First-principles data

Ca$_4$N$_4$Si (P2$_1$/c, monoclinic) by r2SCAN → Bader partial charge averaged over Ca sites 1.43 e, Bader partial charge averaged over Si sites 3.05 e, Bader partial charge averaged over N sites -2.19 e
cubic AgSbF$_6$ (100) with a NaCl-type ThGe (100) overlayer by r²SCAN+rVV10 (remark: this method failed a lab check: work of separation) → work of separation per unit area 1.19 J/m^2
Ba$_2$Bi$_2$Zn (Ibam, orthorhombic), +1.2% axial strain in the [010] direction by r2SCAN → average volume per atom 38.3 Å^3/atom [lab value: unstrained Ba2Bi2Zn (Ibam): volume 36.96 Å³/atom (200 K, diffraction)]
AlMnPd$_5$ (P4/mmm, tetragonal) by r2SCAN → nearest-neighbour Pd–Al distance 2.48 angstrom, nearest-neighbour Mn–Pd distance 2.76 angstrom, smallest palladium–palladium separation d$_{min}$ 2.76 angstrom
Mg4Se3S (Pmn21) by r²SCAN+rVV10 → calculated energy gap 3.49 eV
Cs3Cd2InBr8 (P-3m1) by r²SCAN+rVV10 → Bader partial charge averaged over Cs sites 0.88 e, Bader partial charge averaged over Cd sites 1.00 e, Bader partial charge averaged over In sites 0.75 e, Bader partial charge averaged over Br sites -0.67 e
AsNi$_2$O$_6$Sb (P$\bar{1}$, triclinic), (001) surface plane by r²SCAN+U+rVV10 → surface energy per unit area 1.21 J/m^2
NPtSc$_3$ (Cmcm, orthorhombic) by r2SCAN → √⟨v_F²⟩ 2.88 ×10⁵ m/s, Drude plasma energy (maximum over directions) 3.43 eV
C$_2$H$_6$Zn (P2$_1$/c, monoclinic) by r²SCAN+rVV10 → conduction-band density-of-states effective mass 1.1 m0, conduction-band effective DOS at 300 K 2.7e+19 per cm³, energy separation between the two lowest conduction bands 0.16 eV, hole effective mass 2.1 m0, density-of-states mass m$_d$* for holes 8.4 m0, valence-band effective DOS at 300 K 6.1e+20 per cm³
chalcopyrite ZnGeSb2 (I-42d), -3% biaxial strain in the (001) plane by LDA → frequency of the lowest Γ-point optical mode (negative values denote imaginary frequencies) 47.87 cm⁻¹
orthorhombic ZnSiN$_2$ (010) with a monoclinic La$_2$Si$_2$O$_7$ (011) overlayer by r²SCAN+rVV10 → work of separation per unit area 1.22 J/m^2, minimum interfacial distance 1.90 angstrom, interfacial dipole shift -3.00 eV
Mn$_2$S$_3$ (R$\bar{3}$c, rhombohedral), (0001) plane strained biaxially by -1.5%, remaining dimensions unchanged by r2SCAN → magnetic moment per atom 0.00 μB per atom
Zr3TaSi2 (Fmm2) by r2SCAN → reflectance trough wavelength 470 nm, reflectance at the local minimum of the reflection spectrum 48 %
K$_4$Pu$_3$Te$_8$Zr (R$\bar{3}$m, rhombohedral) by r²SCAN+rVV10 → site-projected magnetic moment of Pu 5.12 μB, site-projected magnetic moment of Zr 0.21 μB
Ba$_2$C$_6$CaN$_6$O$_6$ (R$\bar{3}$, rhombohedral), at 600 kelvin by r2SCAN → phononic part of the thermal conductivity for heat flow along the crystallographic a axis 1.6 W m-1 K-1, lattice thermal conductivity along [010] 1.6 W m-1 K-1, κ$_L$,c 1.2 W m-1 K-1
CuFSrTe (P4/nmm, tetragonal) by MS-B86bl → average volume per atom 21.2 Å^3/atom
B19 MoRh (Pmma, orthorhombic) by r2SCAN → elastic tensor component C$_{44}$ 118 GPa, elastic tensor component C$_{55}$ 101 GPa, elastic tensor component C$_{66}$ 138 GPa
A15 Nb$_3$Te (100)/orthorhombic GeSe (001) Schottky contact by r²SCAN+rVV10 with HSE06 band edges (remark: this method failed a lab check: a barrier's change between two metals on one substrate) → Schottky barrier Φ$_n$ 0.774 eV, Schottky barrier Φ$_p$ 0.558 eV
GaP$_3$Sr$_3$ (Cmce, orthorhombic), (201) surface plane, Sr-terminated, with P, Sr, P, Ga, Sr, P and Sr beneath by r²SCAN+rVV10 → shift of the outer Sr atoms toward the vacuum, relative to the slab midplane -0.24 angstrom
FeTa4Se4 (Pbam) by r²SCAN+rVV10 → spin contribution to the total magnetic moment with SOC 0.72 μB per formula unit
Ag12Ti5SnS18 (P3) by HSE06 → calculated electronic band gap E$_g$ with SOC included 1.55 eV
F$_4$PbPd (I4/mcm, tetragonal) by r²SCAN with spin–orbit coupling → spin splitting of the valence band 0.00 meV, k-linear spin-splitting coefficient of the valence band 0.00 eV Å, SOC-induced conduction-band spin splitting 0.00 meV, conduction-band spin-splitting coefficient α 0.00 eV Å
AgMg$_8$ (I4/mmm, tetragonal) by r2SCAN → silver electric field gradient (V$_{zz}$) 2.27 ×10²¹ V/m², asymmetry parameter of the electric field gradient at Ag 0.00
IrNiTa$_4$ (I422, tetragonal) by r2SCAN → unscreened plasma energy of the conduction electrons 3.27 eV, minimum Drude plasma frequency over polarization directions 3.15 eV, energy of the lowest plasmon mode 18.24 eV, solar-weighted absorptance of an optically thick sample 39 %, luminous transmittance of a 10 nm thick film 17 %, width of the hyperbolic region 0.00 eV